Ba2NdNbO6 (C2/m) | measured | static permittivity 44